Q: What does DFT (r2SCAN) give for DyMoB4 (space group Pbam)?
A: The isochoric heat capacity C_V at T = 50 K is 10.2 J/(mol K), the isochoric heat capacity C_V at T = 100 K is 31.8 J/(mol K), the isochoric heat capacity C_V at T = 200 K is 69.6 J/(mol K), the isochoric heat capacity C_V at T = 298 K is 97.8 J/(mol K), the isochoric heat capacity C_V at T = 600 K is 132.0 J/(mol K) and the isochoric heat capacity C_V at T = 1000 K is 142.8 J/(mol K).

Q: What does DFT (r2SCAN) give for LaCoN₃ (space group P1̄, No. 2)?
A: The phonon contribution to the entropy (T = 50 K) is 13.0 J/(mol K), the phonon contribution to the entropy (T = 100 K) is 38.5 J/(mol K), the phonon contribution to the entropy (T = 200 K) is 82.5 J/(mol K), the phonon contribution to the entropy (T = 298 K) is 117.0 J/(mol K), the phonon contribution to the entropy (T = 600 K) is 189.5 J/(mol K) and the phonon contribution to the entropy (T = 1000 K) is 248.5 J/(mol K).

Task: estimate the PBEsol+DMFT result for a (1 0 1)-oriented CaCo₂Sb₂ surface (space group I4/mmm, No. 139) (11.8 Å thick film).
Answer: γ_el 70.15 mJ/(mol K²)

Q: What does DFT (r2SCAN) give for Tl₂SnO₃ (space group Pnma, No. 62)?
A: The isochoric heat capacity C_V at T = 50 K is 47.4 J/(mol K), the isochoric heat capacity C_V at T = 100 K is 75.0 J/(mol K), the isochoric heat capacity C_V at T = 200 K is 111.0 J/(mol K), the isochoric heat capacity C_V at T = 298 K is 127.8 J/(mol K), the isochoric heat capacity C_V at T = 600 K is 143.4 J/(mol K) and the isochoric heat capacity C_V at T = 1000 K is 147.6 J/(mol K).

Q: What does r2SCAN+rVV10 give for amorphous Ga–As–Te–Se (12 at.% Ga, 33 at.% As, 24 at.% Te and 31 at.% Se) (remark: a learned potential made the glass)?
A: The lattice vibrational entropy at 300 K is 5.11 k_B per atom and the phonon zero-point energy is 24.7 meV atom⁻¹.

Q: What does DFT (r2SCAN) give for Mg₄Zn₃ (space group I4/mmm, No. 139)?
A: The E_hull is 82 meV atom⁻¹, the cohesive energy of the solid is 1.63 eV atom⁻¹, the electronic DOS g(E_F) is 0.30 per eV per atom, the bare electronic specific heat coefficient γ is 5.04 mJ/(mol K²) and the ρ is 3.78 g/cm3.

Task: estimate the r2SCAN, harmonic, at constant volume result for fluorite-type nickel disilicide (NiSi2).
Answer: harmonic heat capacity C_V at 298 K (r2SCAN) 63.6 J/(mol K)

Q: What does r2SCAN with the coupling to phonons give for C54 TiSi2 (space group Fddd) (spin-orbit: if heavy)?
A: The electronic heat capacity coefficient calculated with r2SCAN, after any correction for spin-orbit interaction is 3.26 mJ/(mol K²).
In experiments on it, the Sommerfeld coefficient is 3.36 mJ/(mol K²) (from 1.6 to 22 K, from the heat capacity, on a single crystal).

Q: What does r2SCAN+rVV10 give for AgMgIn₄Se₈ (space group R3m, No. 160)?
A: The E_hull is 51 meV atom⁻¹, the cohesive energy of the solid is 3.33 eV atom⁻¹, the electronic DOS g(E_F) is 0.71 per eV per atom, the bare electronic specific heat coefficient γ is 23.5 mJ/(mol K²) and the ρ is 5.67 g/cm3.

Q: What does PBEsol+DMFT give for NbGa (space group Cmcm) (-1.5% biaxial strain in the (010) plane, other dimensions held)?
A: The γ_el is 1.258 mJ/(mol K²).

Task: estimate the r2SCAN+U result for Ti₂(SO₄)₃ (dititanium trisulfate) (space group P1̄, No. 2).
Answer: phonon contribution to the entropy (T = 50 K) 24 J/(mol K), phonon contribution to the entropy (T = 100 K) 80 J/(mol K), phonon contribution to the entropy (T = 200 K) 192 J/(mol K), phonon contribution to the entropy (T = 298 K) 287 J/(mol K), phonon contribution to the entropy (T = 600 K) 508 J/(mol K) and phonon contribution to the entropy (T = 1000 K) 702 J/(mol K)

Q: What does PBEsol+DMFT give for La₃Ni₂S₆ (space group I4/mmm, No. 139)?
A: The γ_el is 43.98 mJ/(mol K²).

Task: estimate the PBEsol+DMFT result for Ni₃S (space group C2/m, No. 12) (under +3.6% shear between [010] and [100]).
Answer: γ_el 15.076 mJ/(mol K²)

Task: estimate the DFT (r2SCAN) result for Ca2Cu3AgSn4 (space group P-4m2).
Answer: E_hull 42 meV atom⁻¹, cohesive energy of the solid 3.47 eV atom⁻¹, electronic DOS g(E_F) 0.36 per eV per atom, bare electronic specific heat coefficient γ 8.5 mJ/(mol K²), ρ 6.50 g/cm3 and spin-orbit-corrected formation energy per atom -0.296 eV atom⁻¹

Q: What does DFT (r2SCAN) give for AgTiF₅ (space group C2/c, No. 15)?
A: The phonon contribution to the entropy (T = 50 K) is 36.4 J/(mol K), the phonon contribution to the entropy (T = 100 K) is 83.3 J/(mol K), the phonon contribution to the entropy (T = 200 K) is 158.2 J/(mol K), the phonon contribution to the entropy (T = 298 K) is 213.5 J/(mol K), the phonon contribution to the entropy (T = 600 K) is 324.8 J/(mol K) and the phonon contribution to the entropy (T = 1000 K) is 410.9 J/(mol K).

Task: estimate the DFT (r2SCAN) result for Ta₃S₂ (space group Aem2, No. 39).
Answer: isochoric heat capacity C_V at T = 50 K 27.0 J/(mol K), isochoric heat capacity C_V at T = 100 K 65.0 J/(mol K), isochoric heat capacity C_V at T = 200 K 100.5 J/(mol K), isochoric heat capacity C_V at T = 298 K 112.5 J/(mol K), isochoric heat capacity C_V at T = 600 K 121.5 J/(mol K) and isochoric heat capacity C_V at T = 1000 K 123.5 J/(mol K)

Task: estimate the DFT (r2SCAN) result for CaCu2O4 (space group Pmna).
Answer: phonon contribution to the entropy (T = 50 K) 7.0 J/(mol K), phonon contribution to the entropy (T = 100 K) 29.4 J/(mol K), phonon contribution to the entropy (T = 200 K) 82.6 J/(mol K), phonon contribution to the entropy (T = 298 K) 129.5 J/(mol K), phonon contribution to the entropy (T = 600 K) 233.1 J/(mol K) and phonon contribution to the entropy (T = 1000 K) 317.8 J/(mol K)

Task: estimate the DFT (r2SCAN) result for Ti₄PdAu (space group P4/mmm, No. 123).
Answer: E_hull 38 meV atom⁻¹, cohesive energy of the solid 4.78 eV atom⁻¹, electronic DOS g(E_F) 0.61 per eV per atom, bare electronic specific heat coefficient γ 8.64 mJ/(mol K²), ρ 8.31 g/cm3 and spin-orbit-corrected formation energy per atom -0.417 eV atom⁻¹

Task: estimate the DFT (r2SCAN) result for NbRhGa (space group P63/mmc).
Answer: E_hull 0.0 meV atom⁻¹, cohesive energy of the solid 5.53 eV atom⁻¹, electronic DOS g(E_F) 0.44 per eV per atom, bare electronic specific heat coefficient γ 3.12 mJ/(mol K²) and ρ 9.76 g/cm3

Q: What does DFT (r2SCAN) give for Hf8C2O (space group C2/m)?
A: The E_hull is 84 meV atom⁻¹, the cohesive energy of the solid is 7.15 eV atom⁻¹, the electronic DOS g(E_F) is 0.37 per eV per atom, the bare electronic specific heat coefficient γ is 9.7 mJ/(mol K²), the ρ is 12.81 g/cm3 and the spin-orbit-corrected formation energy per atom is -0.882 eV atom⁻¹.

Task: estimate the DFT (r2SCAN) result for La₄IrSn₂ (space group C2/m, No. 12).
Answer: E_hull 38 meV atom⁻¹, cohesive energy of the solid 5.04 eV atom⁻¹, electronic DOS g(E_F) 0.95 per eV per atom, bare electronic specific heat coefficient γ 15.75 mJ/(mol K²), ρ 7.46 g/cm3 and spin-orbit-corrected formation energy per atom -0.840 eV atom⁻¹

Task: estimate the PBEsol+DMFT result for TiAl3-type VPt₃.
Answer: γ_el 17.316 mJ/(mol K²)

Task: estimate the DFT (r2SCAN) result for Sc6Mg5Tl (space group Cmmm).
Answer: E_hull 4 meV atom⁻¹, cohesive energy of the solid 3.02 eV atom⁻¹, electronic DOS g(E_F) 0.79 per eV per atom, bare electronic specific heat coefficient γ 22.4 mJ/(mol K²), ρ 3.58 g/cm3 and spin-orbit-corrected formation energy per atom -0.126 eV atom⁻¹

Task: estimate the PBEsol+DMFT result for Ti₂TaWN₂ (space group P4mm, No. 99).
Answer: γ_el 15.378 mJ/(mol K²)

Q: What does DFT (r2SCAN) give for Nb₁₄WIn (space group P4/mmm, No. 123)?
A: The E_hull is 17 meV atom⁻¹, the cohesive energy of the solid is 6.29 eV atom⁻¹, the electronic DOS g(E_F) is 1.12 per eV per atom, the bare electronic specific heat coefficient γ is 42.4 mJ/(mol K²), the ρ is 9.18 g/cm3 and the spin-orbit-corrected formation energy per atom is -0.011 eV atom⁻¹.

Q: What does PBEsol+DMFT give for CoV₂S₄ (space group C2/m, No. 12)?
A: The γ_el is 16.856 mJ/(mol K²).

Task: estimate the PBEsol+DMFT result for Ti₂Mo₂C₃ (space group I4/mmm, No. 139).
Answer: γ_el 9.814 mJ/(mol K²)

Q: What does r2SCAN+DMFT at 600 K with a fixed double counting, paramagnetic give for Ti₂AlC MAX phase?
A: The DMFT bandgap E_g in the PM phase is 0.0 eV, the ratio of the DMFT effective mass to the band mass is 1.11, the Sommerfeld coefficient γ per formula unit from DMFT is 3.1 mJ/(mol K²), the largest unscreened (instantaneous) local moment along one axis within DMFT is 1.54 μB and the largest screened local moment along one axis from paramagnetic DMFT is 0.07 μB.
When it is measured, the band gap is 0 eV (MAX phase, a metal, no gap) and the Sommerfeld coefficient is 4.6 mJ/(mol K²) (MAX phase, low-temperature heat capacity).

Q: What does DFT (r2SCAN) give for amorphous Co63Ti14Ta12B11 (remark: a learned potential made the glass)?
A: The lattice vibrational entropy at 300 K is 3.40 k_B per atom and the phonon zero-point energy is 41.6 meV atom⁻¹.

Q: What does r2SCAN, harmonic, at constant volume give for LiCu₂Ga₄ (space group P4/mmm, No. 123)?
A: The harmonic heat capacity C_V at 298 K (r2SCAN) is 163.1 J/(mol K).

Q: What does DFT (r2SCAN) give for Sr₃Ag₄Ga₄ (space group Immm, No. 71)?
A: The E_hull is 54 meV atom⁻¹, the cohesive energy of the solid is 2.93 eV atom⁻¹, the electronic DOS g(E_F) is 0.48 per eV per atom, the bare electronic specific heat coefficient γ is 12.4 mJ/(mol K²) and the ρ is 6.05 g/cm3.

Q: What does a learned potential, harmonic, at constant volume, on a structure that the potential relaxed and DFT didn't give for NaMnVO4 (space group R-3)?
A: The constant-volume heat capacity C_V at 298 K (MLIP, harmonic approximation) is 135.8 J/(mol K).